Simulation summary

DFT-r2SCAN predicts that KF (space group Fm-3m) has an atomic volume of 18.8 Å³ per atom. Measurements on it find a volume of 19.11 Å³/atom (diffraction).
r2SCAN+rVV10 gives Sr5As2 (space group C2/c, monoclinic) an atomic volume of 36.5 Å³ per atom.
r2SCAN+rVV10 gives KIn2PuCl6 (space group R3) an atomic volume of 31.4 Å³ per atom.
BEEF-vdW predicts that Ta8Al (space group I4/mmm, tetragonal) has an atomic volume of 18.1 Å³ per atom.
r2SCAN+rVV10 predicts that Ti2Pt2S3Se5 (space group Pm, monoclinic) has an atomic volume of 21.1 Å³ per atom.
r2SCAN+rVV10 predicts that AgSeCl (space group C2/m, monoclinic) has an atomic volume of 23.2 Å³ per atom.
DFT-PBEsol gives Ta2CrIr (space group P4/mmm) (-1.2% biaxial strain in the (001) plane) an atomic volume of 15.0 Å³ per atom.
DFT-r2SCAN gives Zr3PdPt2Zn3 (space group P-62m, hexagonal) an atomic volume of 17.3 Å³ per atom.
HISS gives ordered In0.5Ga0.5P (space group R3m, rhombohedral) an atomic volume of 22.6 Å³ per atom.
vdW-DF3-opt1 predicts that cubic CaSiO3 perovskite (space group Pm-3m) has an atomic volume of 9.2 Å³ per atom. Experiment gives CaSiO3 (P-1) a volume of 13.36 Å³/atom (diffraction).
PET-OMAD-S (machine-learned potential) gives HfCoGe (space group Pnma, orthorhombic) ([010] axis strained uniaxially by +0.5%) an atomic volume of 14.7 Å³ per atom.
DFT-r2SCAN predicts that MgPd4 (space group I4/m, tetragonal) has an atomic volume of 15.1 Å³ per atom.
r2SCAN+U predicts that CeIn2GaI6 (space group R3, rhombohedral) has an atomic volume of 45.9 Å³ per atom.
DFT-r2SCAN predicts that Ca10Si3O12(SO4)3F2 (space group P-6, hexagonal) has an atomic volume of 12.6 Å³ per atom.
DFT-r2SCAN predicts that Gd6IrO12 (space group R-3, rhombohedral) has an atomic volume of 14.1 Å³ per atom.
r2SCAN+U+rVV10 predicts that Cs3KMn2Br9 (space group P-3m1, trigonal) has an atomic volume of 33.7 Å³ per atom.
DFT-r2SCAN predicts that PdGe2O6 (space group P42/mnm) has an atomic volume of 9.7 Å³ per atom.
DFT-r2SCAN predicts that Hf3Pd12Ga (space group P4/mmm, tetragonal) has an atomic volume of 15.5 Å³ per atom.
r2SCAN+U gives NaCr(CO3)(PO4) (space group P21, monoclinic) an atomic volume of 12.7 Å³ per atom.
r2SCAN+U predicts that Ce6OsBr10 (space group P-1, triclinic) has an atomic volume of 36.1 Å³ per atom.
DFT-r2SCAN predicts that GaAlF6 (space group R-3) has an atomic volume of 11.1 Å³ per atom.
DFT-r2SCAN gives Pd9CuGa2 (space group P4/mmm, tetragonal) an atomic volume of 14.5 Å³ per atom.
DFT-r2SCAN gives In2TeO6 (space group P321, trigonal) an atomic volume of 12.4 Å³ per atom.
DFT-PBEsol predicts that Sc5Zn4Al (space group P4/mmm, tetragonal) has an atomic volume of 18.2 Å³ per atom.